formula & space group & case & theory & remark & result & experiment \\
\hline
C12H22Si2 & P21/c & - & HSE06 & - & calculated band gap 5.33 eV & - \\
In$_{4}$PtBa & Pmma & - & r2SCAN & - & colour CIELAB (L*) 83; colour CIELAB (a*) -1; colour CIELAB (b*) 0.00; colour CIELAB (C*) 1 & - \\
Ir$_{6}$W$_{5}$V & Immm & - & r2SCAN & - & elastic constant (C44) 229 GPa; elastic constant (C55) 301 GPa; elastic constant (C66) 231 GPa & - \\
Co$_{2}$SrAsP & I4mm & - & r2SCAN & - & quadrupole coupling size (Co) 14.4 MHz; highest NQR line (Co) 3.00 MHz; field gradient Vzz (As) 1.12 ×10²¹ V/m²; field gradient's asymmetry (As) 0.00; quadrupole coupling size (As) 8.40 MHz; highest NQR line (As) 4.20 MHz & - \\
bismuth oxytelluride (101)/titanium dioxide (110) [P4$_{2}$/mnm] & - & - & r2SCAN+rVV10 & - & work of separation 0.457 J/m²; shortest distance across 2.60 Å; interface dipole -0.988 eV & - \\
anorpiment (As$_{2}$S$_{3}$) & P$\bar{1}$ & - & derived from AMSET without the carriers' screening of phonons (r2SCAN's bands fitted to HSE06's, with spin-orbit coupling), and from the phonons' Boltzmann equation (r2SCAN+rVV10) & - & peak figure of merit with holes at 600 K for the lattice scaled from 300 K 0.361 & - \\
VTaGe & P4/nmm & - & PBEsol+DMFT & - & largest lasting moment of a d shell in the paramagnet 0.128 μB; largest instantaneous moment of a d shell 1.805 μB; mass enhancement of the quasiparticles 1.125 & - \\
C6H6BrN & P21/m & - & rVV10 & - & volume 10.9 Å³/atom & volume 11.43 Å³/atom (120 K, diffraction) \\
CdMgSe2 & Pmc21 & - & PBEsol & - & lowest optical phonon at the zone centre (negative if imaginary) 33.63 cm⁻¹ & - \\
MoFe$_{2}$O$_{4}$ & C2/m & - & r2SCAN+U & - & electron effective mass 7.50 m_e & - \\
Nb$_{6}$SrK$_{2}$Cl$_{18}$ & R$\bar{3}$ & - & r2SCAN shifted to the HSE06 gap & - & refractive index at long wavelengths 2.44; electronic permittivity 5.97; refractive index at 589 nm 1.98; birefringence at long wavelengths 0.015; birefringence at 589 nm 0.112; onset of direct absorption at 1 per μm 1.56 eV & - \\
HgAg$_{2}$GeSe$_{3}$Te & Cm & at 4 GPa & PET-OMAD-S+D3(BJ) (machine-learned potential) & - & lowest optical phonon at the zone centre (negative if imaginary) 22.12 cm⁻¹ & - \\
Sn$_{3}$GaPt$_{2}$Sr$_{2}$ & Cm & - & r2SCAN & - & calculated band gap 0.00 eV & - \\
CuAg$_{24}$Ca$_{7}$F$_{48}$ & Cm & - & r2SCAN & - & density 5.08 g/cm³; cohesive energy 3.60 eV/atom; states at Fermi level 0.166 per eV per atom & - \\
MgSrP$_{3}$O$_{2}$N$_{5}$ & P2$_{1}$/c & vacancy on the O sublattice, site 4e at 0.28 0.55 0.45 & HSE06 & - & transition level above valence band (+2/0) 1.44 eV; transition level below conduction band (+2/0) 4.18 eV & - \\
CoNiTeO$_{6}$ & P4$_{2}$nm & - & r2SCAN+U & - & other spins edge below the valence band top 0.27 eV; other spins edge above the conduction band bottom 1.41 eV & - \\
MnCu$_{2}$SiS$_{3}$Se & Cm & on the lattice of Cu2CdSiS3Se & PBEsol0 & - & calculated band gap 2.98 eV & - \\
Sn$_{2}$In$_{3}$ & R$\bar{3}$m & - & r2SCAN & - & reflectance (450 nm) 88 %; reflectance (550 nm) 88 %; reflectance (633 nm) 88 %; reflectance (650 nm) 87 % & - \\
Na$_{2}$FeH$_{2}$P$_{2}$O$_{6}$ & Pnma & - & r2SCAN+U & has imaginary modes & most imaginary phonon frequency -56 cm-1; highest phonon frequency 2497 cm-1; highest longitudinal phonon frequency at gamma 2497 cm-1 & - \\
Co$_{4}$Fe & C2/m & - & r2SCAN & - & width of hyperbolic range 0.00 eV; mean interband ε2 from 800 to 2500 nm 19 & - \\
(010)-oriented PdFe$_{3}$Mn$_{2}$ surface & C2/m & 5.3 Å film & PBEsol & doubtful & work function 4.57 eV & - \\
BaSrCa$_6$Se$_8$ (barium strontium calcium selenide) & Imm2 & - & LDA & - & electron effective mass 0.39 m_e & - \\
Pt2Si & I4/mmm & - & r2SCAN & - & interband ε2 (3 eV) 9.3; interband ε2 (5 eV) 8.3 & - \\
ZnCa$_{4}$O$_{5}$ & I4 & neutral vacancy on the Ca sublattice, Ca-rich & r2SCAN & - & change of net moment 0.0 μB & - \\